Formula, Space group, Case, expt., Functional, Volume [Å³/atom]
Cd₄As₂Br₃, "Pa3̄, no. 205", -, "volume 27.95 Å³/atom (150 K, diffraction)", LAK, 30.5
YRu2GeC, Cmcm, -, -, PBEsol, 15.3
NbNi₃, "Pmmn, no. 59", -, volume 12.44 Å³/atom (diffraction), r2SCAN, 12.0
RuZn2Ga, P21/m, -, -, r2SCAN, 13.8
U₂H₂I₃Br, "P3m1, no. 156", -, -, r²SCAN+rVV10, 27.2
NdRe₂Si₂B, "P4/mmm, no. 123", -, -, r2SCAN, 15.8
HfTaN, "P4/nmm, no. 129", -, -, HSE06, 14.1
A15 Nb3Sn, Pm-3n, -, volume 18.49 Å³/atom (diffraction), WC, 18.2
YCrGeO₅, "Pbam, no. 55", -, -, r²SCAN+U, 11.0
Ca₂InBiSb, "P2₁/m, no. 11", -, -, r²SCAN+rVV10, 30.6
Cd4MnS4Se, I-4, spins alternating (110) planes, -, r2SCAN, 25.3
CaRu2GeAs, I4mm, -, -, r2SCAN, 18.0
HfZr₂Pt₃, "Immm, no. 71", -, -, PBEsol, 18.5
Cr₂NiRh₅, "I4/mmm, no. 139", -, -, r2SCAN, 13.3
antiperovskite Ca₃SnO, -, (110) plane strained biaxially by -1.5%, unstrained Ca3SnO (Pm-3m): volume 22.59 Å³/atom (diffraction), HSE06, 22.0
InAl₂P₃, "P3m1, no. 156", (0001) plane strained biaxially by +1%, -, PBEsol, 22.3